We ran r2SCAN on Nb substituting for Ti (site 1 of 5) in TiAl [P3m1] (1 in 20) and found that its a-axis lattice constant is 2.910 angstrom, its cell parameter along the c axis is 22.65 angstrom, its average distance from the dopant site to its 12 nearest neighbors is 2.885 angstrom and its atomic volume change ΔΩ/Ω_0 is 0.022 %.
We ran PBEsol on the Fe-Al compound Fe8Al [#139] and found that its a-axis lattice constant is 8.424 angstrom, its cell parameter along the c axis is 2.803 angstrom, its ρ is 7.911 g/cm^3 and its average nearest-neighbor distance is 2.395 angstrom.
We ran r2SCAN+D4 on TlSe-type thallium monosulfide and found that its a-axis lattice constant is 7.921 angstrom and its cell parameter along the c axis is 6.953 angstrom. Measurements on it find a = 7.79, c = 6.79 Å (powder X-ray diffraction at room temperature).
When HfMoWN3 (hafnium molybdenum tungsten nitride) [#44] is calculated with r2SCAN, the a-axis lattice constant is 2.901 angstrom, the cell length b is 3.906 angstrom, the cell parameter along the c axis is 11.83 angstrom, the ρ is 12.40 g/cm^3, the average nearest-neighbor distance is 2.001 angstrom and the shortest N–neighbor distance in the first coordination shell is 1.953 angstrom.